Calculated properties

Within DFT (r2SCAN), La<sub>3</sub>Rh<sub>4</sub>Sn<sub>4</sub> (space group Immm) is found to have a plasma frequency of 3.42 eV, a root mean square (RMS) electron velocity on the Fermi surface of 4.98 ×10⁵ m/s, a resistivity–mean free path product (ρλ) of 21.7 ×10⁻¹⁶ Ω m², a minimum plasma frequency of 2.96 eV, a largest principal plasma frequency of 3.97 eV and a resistivity scaling figure of merit ρλ for the best axis of 16.6 ×10⁻¹⁶ Ω m².
Within r²SCAN with HSE06 band edges, Mg on Sc's site in SrSc2F8 (space group C2/m) is found to have a (0/1-) CTL above the VBM of 1.47 eV and a (0/1-) CTL below the CBM of 6.63 eV.
Within DFT (r2SCAN), CuAu<sub>8</sub>Zn<sub>2</sub> (space group C2/m) is found to have a mean Bader charge on copper atoms of 0.42 e, a mean Bader charge on gold atoms of -0.22 e and a mean Bader charge on zinc atoms of 0.69 e.
CuCdGaS<sub>3</sub> (space group Cm) was studied in DFT (r2SCAN), where its EFG tensor eigenvalue V<sub>zz</sub> for Cu equals 2.07 ×10²¹ V/m², its EFG asymmetry (Cu) equals 0.51, its magnitude of C<sub>Q</sub>(Cu) equals 11.0 MHz, its Cu NQR frequency ν<sub>NQR</sub> (highest line) equals 5.74 MHz, its EFG tensor eigenvalue V<sub>zz</sub> for Cd equals -4.27 ×10²¹ V/m² and its EFG asymmetry (Cd) equals 0.01.
Within DFT (r2SCAN), YRhPtSi2 (space group P4/nmm) is found to have a width of the energy range where the principal components of Re ε differ in sign of 0.00 eV and an interband ε<sub>2</sub> averaged over 800–2500 nm of 33.
Lu<sub>3</sub>In<sub>5</sub> (space group Cmmm) (with the lattice vectors of Sc<sub>3</sub>In<sub>5</sub>) was studied in DFT (r2SCAN), where its electronic DOS in a window of about ±0.2 eV centered on the Fermi energy equals 0.412 states/eV per atom, its Voigt–Reuss–Hill shear modulus equals 44.52 GPa, its E<sub>Hill</sub> equals 114.2 GPa, its Hill-averaged Poisson ratio equals 0.283, its polycrystalline longitudinal sound velocity equals 3.809 km s⁻¹ and its isotropic aggregate V<sub>S</sub> equals 2.096 km s⁻¹.
Within DFT (r2SCAN), CrSi (space group P213) is found to have a calculated density of 5.39 g/cm^3, a formation energy ΔE<sub>cp</sub> relative to the most competing phases of 70 meV per atom, an E<sub>coh</sub> of 4.25 eV atom⁻¹ and an electronic density of states at the Fermi level N(E<sub>F</sub>) of 0.39 per eV per atom. Experiment gives it a density of 5.38 g/cm³ (B20).
Interstitial H in Ba2InNbO6 (space group Fm-3m) (in the growth that favours it most) was studied in r²SCAN with HSE06 band edges, where its energy of formation for net charge +1 with the electron chemical potential at the VBM equals -1.47 eV and its energy of formation for net charge -1 with the electron chemical potential at the VBM equals 6.50 eV.
Cs2U3WO12 (space group C2/m) was studied in r²SCAN+U shifted to the HSE06 gap, where its n<sub>∞</sub> equals 1.99, its clamped-ion dielectric permittivity ε(∞) equals 3.97, its real part of the complex refractive index at 589 nm equals 2.05, its optical anisotropy Δn in the long-wavelength limit equals 0.025, its birefringence at 589 nm equals 0.021 and its V<sub>d</sub> equals 22.
Within hybrid DFT (HSE06), the vacancy-La pair (Va<sub>O</sub>–La<sub>Zr</sub>) in ordered Hf<sub>0.5</sub>Zr<sub>0.5</sub>O<sub>2</sub> (space group Pc) (modeled as an ordered alloy) (remark: the host may rearrange around La_Zr(+2)) is found to have a binding energy of the complex (Fermi level at the host's own trapped hole's level, positive = bound) of 0.59 eV.
BeNb2O4 (space group Pm) (temperature: 300) was studied in Boltzmann equation in PET-MAD, on a structure that the potential relaxed and DFT didn't, where its avg. phonon linewidth/frequency (300 K, BTE, ML potential) equals 12.71 %.
BPH5Br (space group Cmc21) was studied in r²SCAN+D3(BJ) (remark: doubtful), where its direction-averaged hole mass m<sub>h</sub> (harmonic mean) equals 3.049 mₑ.
Within DFT (r2SCAN), LiClO<sub>4</sub> (lithium perchlorate) (space group Pnma) is found to have an elastic tensor component C<sub>44</sub> of 9.7 GPa, an elastic tensor component C<sub>55</sub> of 25.9 GPa and an elastic tensor component C<sub>66</sub> of 18.7 GPa.
Within DFT (r2SCAN), Li<sub>2</sub>BaMg<sub>2</sub>Ge<sub>2</sub> (space group R-3m) is found to have a mean Bader charge on lithium atoms of 0.85 e, a mean Bader charge on barium atoms of 1.23 e, a mean Bader charge on magnesium atoms of 1.46 e and a mean Bader charge on germanium atoms of -2.92 e.
Within DFT (r2SCAN), a self-trapped electron in Li2SrGeS4 (space group I-42m) (remark: no self-trapped carrier was found) is found to have a stabilisation energy of the self-trapped state of 0.00 eV.
Ta<sub>2</sub>Pd<sub>3</sub>Pt<sub>2</sub> (space group C2/m) was studied in DFT (r2SCAN), where its mean atomic volume equals 15.5 Å³ per atom.
The (001) surface of Na<sub>2</sub>ZnIn<sub>3</sub> (space group Cm) was studied in DFT (r2SCAN), where its E<sub>surf</sub> equals 0.42 J m⁻².
bixbyite indium(III) oxide (space group Ia-3) was studied in DFT (r2SCAN), where its shear modulus μ equals 64.4 GPa, its tensile modulus equals 172 GPa, its lateral contraction ratio ν equals 0.33, its calculated density equals 7.04 g/cm^3, its bulk modulus B equals 169 GPa and its universal elastic anisotropy index equals 0.00. In the lab, it shows a density of 7.179 g/cm³ (D5_3) and a bulk modulus of 184 GPa (powder, synchrotron XRD in diamond anvil cell at room temperature). In the lab, In2O3 (phase not stated) shows a Young's modulus of 160.03 GPa (film, 298 K, crystallised by plasma bombardment at -800 V bias, on glass, 30 nm indentation depth, nanoindentation).
Holes in NaHF<sub>2</sub> (sodium hydrogen difluoride) (space group I4/mcm) was studied in HSE06 with spin–orbit coupling, where its S (900 K, doping 1e+18 cm⁻³) equals 943 μV K⁻¹, its S (900 K, doping 1e+19 cm⁻³) equals 744 μV K⁻¹, its S (900 K, doping 1e+20 cm⁻³) equals 546 μV K⁻¹ and its S (900 K, doping 1e+21 cm⁻³) equals 347 μV K⁻¹.
La<sub>2</sub>Ni<sub>2</sub>Pt<sub>5</sub>In (space group P4/mbm) was studied in DFT (r2SCAN), where its partial DOS of La 5d states at E<sub>F</sub> per eV and La atom equals 0.34, its partial DOS of La 4f states at E<sub>F</sub> per eV and La atom equals 0.062, its partial DOS of Ni 3d states at E<sub>F</sub> per eV and Ni atom equals 1.09, its partial DOS of Pt 5d states at E<sub>F</sub> per eV and Pt atom equals 0.46, its partial DOS of In 5s states at E<sub>F</sub> per eV and In atom equals 0.050 and its partial DOS of In 5p states at E<sub>F</sub> per eV and In atom equals 0.56.
Within r²SCAN+U, BiCoPaO<sub>5</sub> (space group C2/c) is found to have a magnitude of C<sub>Q</sub>(Co) of 55.2 MHz and a Co NQR frequency ν<sub>NQR</sub> (highest line) of 11.2 MHz.
Ni5Ga2Al (space group I4/mmm) was studied in DFT (r2SCAN), where its partial DOS of Ni 3d states at E<sub>F</sub> per eV and Ni atom equals 0.57, its partial DOS of Ga 4s states at E<sub>F</sub> per eV and Ga atom equals 0.025, its partial DOS of Ga 4p states at E<sub>F</sub> per eV and Ga atom equals 0.27 and its partial DOS of Al 3p states at E<sub>F</sub> per eV and Al atom equals 0.15.
C<sub>16</sub>H<sub>24</sub>Cl<sub>4</sub>CuN<sub>2</sub> (space group C2) was studied in r²SCAN+rVV10, where its shear modulus μ equals 4.5 GPa, its tensile modulus equals 11.8 GPa, its lateral contraction ratio ν equals 0.32, its calculated density equals 1.52 g/cm^3, its bulk modulus B equals 10.4 GPa and its universal elastic anisotropy index equals 1.4.
A vacant Mg site (Va<sub>Mg</sub>) in MgBeS<sub>2</sub> (space group I-42d) (growth conditions most conducive to defect formation) was studied in r²SCAN with HSE06 band edges, where its energy of formation for net charge +4 with the electron chemical potential at the VBM equals 0.21 eV, its energy of formation for net charge +2 with the electron chemical potential at the VBM equals 0.17 eV, its energy of formation for net charge +1 with the electron chemical potential at the VBM equals 1.32 eV, its energy of formation for net charge 0 with the electron chemical potential at the VBM equals 2.21 eV, its energy of formation for net charge -1 with the electron chemical potential at the VBM equals 3.52 eV and its energy of formation for net charge -2 with the electron chemical potential at the VBM equals 5.63 eV.